DFT results

CaSnGeO5 in C2/c, No. 15 / r2SCAN meta-GGA / volume per atom: 13 Å³ per atom
Cs2SnI6 in Fm-3m, No. 225 / revTPSS / volume per atom: 46 Å³ per atom; vs lab value: volume = 43.67 Å³/atom (293 K, diffraction)